With r2SCAN+rVV10, we obtain for K3Mg2Br7 (space group Cmmm) a cell volume per atom of 30.4 Å^3/atom.
Calculations on Rh2IrGa8 (space group C2/m) with DFT (r2SCAN) yield a cell volume per atom of 15.7 Å^3/atom.
With r2SCAN+rVV10, we obtain for Cd2Sn2AsP3 (space group C2) a cell volume per atom of 25.9 Å^3/atom.
Calculations on VMoSi3Ge (space group Cm) ((100) in-plane biaxial strain of +4.5%) with r2SCAN+SOC yield a cell volume per atom of 14.4 Å^3/atom.
When CuInTe2 (I-42d) is measured, the volume is 29.33 Å³/atom (diffraction). With DFT (r2SCAN), we obtain for copper indium telluride (CuInTe2) (space group Pmn2_1) a cell volume per atom of 30.5 Å^3/atom.
With r2SCAN+U, we obtain for Tl2Cd3PuF12 (space group R-3m) a cell volume per atom of 20.8 Å^3/atom.
In experiments on KGdS2 (R-3m), the volume is 26.29 Å³/atom (293 K, diffraction). Calculations on KGdS2 (space group R-3m) with r2SCAN+rVV10 yield a cell volume per atom of 26.1 Å^3/atom.
Measurements on Au3In (Pmmn) find a volume of 17.98 Å³/atom (diffraction). Calculations on Au3In (space group I4/mmm) with MACE-MPA-0 (machine-learned potential) yield a cell volume per atom of 19.0 Å^3/atom.
Experimentally, CO2 (Pa-3) has a volume of 14.82 Å³/atom (150 K, diffraction). Calculations on carbon dioxide (CO2) (space group P4_2/mnm) with SevenNet-l3i5+D3(BJ) (machine-learned potential) yield a cell volume per atom of 14.3 Å^3/atom.
Calculations on AcPt3 (space group Pm-3m) with DFT (r2SCAN) yield a cell volume per atom of 19.9 Å^3/atom.
Calculations on Al2GeSe (space group R-3m) with DFT (r2SCAN) yield a cell volume per atom of 24.7 Å^3/atom.
Calculations on BaP (space group P-6m2) with PET-OMat-S (machine-learned potential) yield a cell volume per atom of 33.9 Å^3/atom.